Calculated properties

formula, space group, case, method, result
orthorhombic samarium aluminate (SmAlO₃), "Pnma, orthorhombic", pH: 7, "a Pourbaix diagram (r2SCAN, with tabulated energies of ions and oxides)", Pourbaix decomposition energy at pH 7 and 1.23 V 0.06 eV atom⁻¹; atomic fraction lost to dissolution or gas evolution at pH 7 and 1.23 V (excluding O and H) 50 %
orthorhombic In₂O₆W, "P2₁2₁2₁, orthorhombic", pH: 7, "a Pourbaix diagram (r2SCAN, with tabulated energies of ions and oxides)", Pourbaix decomposition energy at pH 7 and 1.23 V 0.06 eV atom⁻¹; atomic fraction lost to dissolution or gas evolution at pH 7 and 1.23 V (excluding O and H) 33 %; volume ratio of oxygen-containing solid products to the parent phase at pH 7 and 1.23 V 1.1